Task: estimate the r²SCAN+U result for maricite-type sodium iron phosphate.
Answer: average on-site force constant of Na 76 N/m, average on-site force constant of Fe 145 N/m, average on-site force constant of P 996 N/m and average on-site force constant of O 326 N/m

Task: estimate the r²SCAN+U result for V₄OF₁₁ (C2).
Answer: V 3d PDOS per atom integrated over occupied states 2.9, centroid of the occupied V 3d PDOS (E_VBM = 0) -3.03 eV, O 2p PDOS per atom integrated over occupied states 4.6, centroid of the occupied O 2p PDOS (E_VBM = 0) -4.20 eV, F 2p PDOS per atom integrated over occupied states 5.6 and centroid of the occupied F 2p PDOS (E_VBM = 0) -5.19 eV

Q: What does r²SCAN give for LaPdPtGa₂ (P4/nmm)?
A: The interband imaginary permittivity ε″ at 3 eV is 8.0 and the interband imaginary permittivity ε″ at 5 eV is 6.7.

Q: What does r²SCAN give for GaAlAsSb (Pmm2) (biaxially strained by -1.5% in the (001) plane)?
A: The longest center-to-vertex distance in the Ga coordination polyhedron is 2.607 angstrom and the relative change in the (001) interplanar spacing is 1.325 %.

Task: estimate the r²SCAN+U result for Ag₂Mn₃(P₂O₇)₂ (P1̄).
Answer: bulk modulus B_0 101 GPa

Task: estimate the r²SCAN result for Fe₆AlSi₅ (Immm).
Answer: L* value 75, a* value -5, b* (CIELAB color) 4 and metric chroma C*_ab 7

When CdCr2S4 (Fd-3m) is measured, the ordered moment is 3 μB (normal cubic spinel, single crystal, for Cr, 2 K, SQUID magnetometry).
Q: What does optB88-vdW give for cadmium chromium sulfide thiospinel?
A: The spin moment per Cr atom is 2.73 μ_B.

Q: What does PBEsol give for FeCo₄Pt (P6/mmm)?
A: The unit cell dimension a is 3.981 angstrom, the lattice constant c is 5.023 angstrom, the ρ_calc is 11.72 g cm⁻³ and the average nearest-neighbor distance ⟨d_NN⟩ is 2.370 angstrom.

Task: estimate the r²SCAN+U result for Rb₂WF₇ (C2/c).
Answer: hole effective mass along the b axis 29 m_0 and hole eff. mass (7° from c) 45 m_0

Task: estimate the r²SCAN+rVV10 result for recoil-free γ-ray resonance absorption by antimony-121 in CaHfSb₂ (R3̄m).
Answer: Sb IS vs. InSb 1.35 mm/s, eQV_zz(Sb) 1.35 mm/s, EFG tensor eigenvalue V_zz for Sb -3.09 ×10²¹ V/m² and Sb-site field-gradient asymmetry parameter 0.00

When LuVO4 (I41/amd) is measured, the bulk modulus is 147 GPa (powder, high-pressure X-ray diffraction in methanol-ethanol).
Task: estimate the r²SCAN+D4 result for zircon-type LuVO4 (I41/amd).
Answer: bulk modulus B_0 153 GPa

Q: What does r²SCAN give for a (110) slab of PdSi₃P₄ (I4̄2m) (outermost layer PdSiP₂, subsurface Si₂P₂ and, on the other side, outermost layer Si₂P₂, subsurface PdSiP₂)?
A: The average surface formation energy is 0.70 J/m² and the mean surface stress (f_xx + f_yy)/2 (tension positive) is 0.1 N/m.

In experiments on KBiO2 (C2/c), the volume is 18.92 Å³/atom (diffraction).
Q: What does r²SCAN+rVV10 give for KBiO₂ (C2/c)?
A: The average volume per atom is 18 Å³/atom.

Q: What does r²SCAN give for La₇Co₂Ag₂ (Imm2)?
A: The La 5d PDOS per atom integrated over occupied states is 2.3, the barycentre of the filled part of the La 5d band referenced to the Fermi energy is -1.37 eV, the La 4f PDOS per atom integrated over occupied states is 0.1, the barycentre of the filled part of the La 4f band referenced to the Fermi energy is -1.14 eV, the Co 3d PDOS per atom integrated over occupied states is 7.9 and the barycentre of the filled part of the Co 3d band referenced to the Fermi energy is -1.43 eV.

Task: estimate the r²SCAN+rVV10 result for C₃₂H₃₂CuN₂O₁₀ (P1̄).
Answer: second-order elastic constant C45 -3.5 GPa, second-order elastic constant C46 2.6 GPa and second-order elastic constant C56 -0.4 GPa

Q: What does HSE06 give for HfTi₃Sn₂C₂ (P3m1)?
A: The calculated E_gap is 0.0 eV.